Computed values

RhNi2Sr2 in Immm by r2SCAN => ε_2 at 0.5 eV excluding the intraband (Drude) term 59, ε_2 at 0.75 eV excluding the intraband (Drude) term 27, ε_2 at 1 eV excluding the intraband (Drude) term 18, ε_2 at 1.25 eV excluding the intraband (Drude) term 18, ε_2 at 1.5 eV excluding the intraband (Drude) term 18, ε_2 at 2 eV excluding the intraband (Drude) term 16
interface between NbB and In2AsP(001) by r2SCAN with HSE06 band edges (remark: this method failed its lab check) => Schottky barrier height for electrons 0.01 eV, Schottky barrier height for holes 0.74 eV
Au2SrGeO4 in I222, uniaxial strain ∥ [010]: -3% by revPBE0 => calculated direct band gap 2.771 eV
Ba2MgH6 in P-3m1 by WC => heat of formation -0.5 eV per atom
MnZrSe3 in C2/m by r2SCAN => constant-volume specific heat capacity at 298 K 0.313 J g⁻¹ K⁻¹
TaInPdO6 in P4_2nm by r2SCAN => mean atoms-in-molecules (AIM) charge on Pd 1.60 e, mean atoms-in-molecules (AIM) charge on In 2.04 e, mean atoms-in-molecules (AIM) charge on Ta 3.04 e, mean atoms-in-molecules (AIM) charge on O -1.11 e
β-Co2P2O7 by r2SCAN+U+rVV10 => calculated smallest valence-to-conduction band separation at the same k-point 3.76 eV
Y5AlN6 in Cmmm by PBEsol (remark: without LO-TO splitting) => top zone-centre optical mode 580 1/cm
LiAlGeTe4 in I-4 by HSE06 => calculated electronic band gap 1.4 eV
Pd5Li2Si in Pbam by r2SCAN => bulk modulus 138 GPa
ZrY2Cs3Te6 in C2/m by HSE06 => calculated smallest valence-to-conduction band separation at the same k-point 0.64 eV
Mn in R-3m, at 10 GPa by CHGNet 0.3.0 (machine-learned potential) => mean atomic volume 10 Å^3/atom; vs experimental value: Mn (I-43m) at ambient pressure: volume = 12.21 Å³/atom (298 K, diffraction)
BiIn2S4 in Imma by r2SCAN+rVV10 => intraband plasma frequency 3.16 eV, r.m.s. Fermi speed 6.28 ×10⁵ m/s, ρλ 31.1 ×10⁻¹⁶ Ω m², ω_p,min 2.75 eV, largest principal plasma frequency 3.59 eV, product of resistivity and electron mean free path along the most favourable axis 24.8 ×10⁻¹⁶ Ω m²
Ni3Cr5 in Cmmm by PBEsol (remark: without LO-TO splitting) => top zone-centre optical mode 317 1/cm
Ni2PtIr3 in P3m1 by PBEsol => calculated electronic band gap 0.0 eV
ZnFr2H4 in I4/mmm by PBEsol => CBM effective mass 0.29 m_e
Gd3CI3 in P21/m by r2SCAN+rVV10 => effective mass of electrons along the crystallographic b axis 0.17 m_e, effective mass of conduction electrons along a direction inclined 3° to the reciprocal lattice vector a* 2.7 m_e, effective electron mass at 3° to the c direction 4.2 m_e
Sn4CaTe5 in R-3m by HSE06 => calculated electronic band gap 0.6 eV
CdBi4Se7 in P2_1/m, temperature: 900, bands: hse06, carriers: electrons, doping: 19 by derived from AMSET without the carriers' screening of phonons (r2SCAN's bands fitted to HSE06's, with spin-orbit coupling), and from the phonons' Boltzmann equation (r2SCAN+rVV10) => n-type zT_max at 900 K with κ_lat extrapolated from 300 K 0.832
single-layer HfSe2 on a PtTe2 electrode by r2SCAN+rVV10 => energy per unit area to separate the interface into unrelaxed slabs 0.265 J/m², interlayer distance 3.46 Å, WF of the contact 4.41 eV, E_vac(with sheet) − E_vac(without sheet) 0.567 eV
Al4SiC4 in P6_3mc by r2SCAN => calculated density 3.03 g/cm³, formation energy ΔE_cp relative to the most competing phases 149 meV per atom, cohesive energy (E_coh) 5.59 eV per atom; vs experimental value: density = 3.03 g/cm³ (hexagonal)
Sr3O5C in I4/mcm, substitutional Cl impurity at the O site, 16l site at (0.12, 0.62, 0.33) by r2SCAN with HSE06 band edges => charge-state transition level (0/+) referenced to the VBM 4.42 eV, charge-state transition level (0/+) under the CBM 2.17 eV, charge-state transition level (-/0) referenced to the VBM 4.55 eV, charge-state transition level (-/0) under the CBM 2.03 eV
Pt7Ca3B2 in R-3m by r2SCAN => 5d-projected electron count per Pt site in the occupied bands 9.0, centroid of the occupied Pt 5d PDOS (E_F = 0) -3.63 eV, 2p-projected electron count per B site in the occupied bands 2.6, centroid of the occupied B 2p PDOS (E_F = 0) -5.35 eV
Al6PtCoRu4 in P4/mmm, biaxial ε_∥ = +0.5%, (001) plane by PET-OMat-S (machine-learned potential) => energy difference ΔE with respect to the unstrained lattice 0.640 meV per atom, average in-plane stress (tensile positive) 1.524 GPa